Calculated properties

Q: What does DFT-r2SCAN give for CsSnBi [Cmc2₁, orthorhombic]?
A: The volume is 41.4 Å³/atom.

Q: What does DFT-r2SCAN give for ordered Zr₀.₅Ti₀.₅Si [Pmn2₁, orthorhombic]?
A: The volume is 16.2 Å³/atom.

Q: What does DFT-r2SCAN give for LiNbPtHg [F4̄3m, cubic]?
A: The volume is 16.1 Å³/atom.

When C8H6N2S6 (P21/c) at ambient pressure is measured, the volume is 13.60 Å³/atom (150 K, diffraction).
Task: estimate the HSE06+D3(BJ) result for C8H6N2S6 [P21/c] (at 0.5 GPa).
Answer: volume 12.8 Å³/atom

In the lab, WSi2 (I4/mmm) shows a volume of 13.48 Å³/atom (diffraction).
Q: What does revPBE+D3 give for C11b tungsten disilicide?
A: The volume is 13.0 Å³/atom.

Q: What does MACE-MPA-0 (machine-learned potential) give for Sr₂Ru₄Si₃Ge [Amm2, orthorhombic] (at 2.5 GPa)?
A: The volume is 18.7 Å³/atom.

Q: What does r2SCAN+rVV10 give for Zr2SeS3 [Imm2]?
A: The volume is 24.0 Å³/atom.

Q: What does DFT-r2SCAN give for La2Mg3Zn3Ge3 [P-62m]?
A: The volume is 20.7 Å³/atom.

Task: estimate the HSE12 result for W₂InGaO₈ [Imm2, orthorhombic] (at 6 GPa).
Answer: volume 10.9 Å³/atom

Experiment gives ScCo2 (Fd-3m) a volume of 13.63 Å³/atom (diffraction).
Task: estimate the MACE-MPA-0 (machine-learned potential) result for ScCo2 [Fd-3m].
Answer: volume 13.7 Å³/atom

Task: estimate the DFT-r2SCAN result for Ho2SbO2 [I4/mmm].
Answer: volume 19.2 Å³/atom

Q: What does r2SCAN+SOC give for CaRhZn [Imma, orthorhombic]?
A: The volume is 17.9 Å³/atom.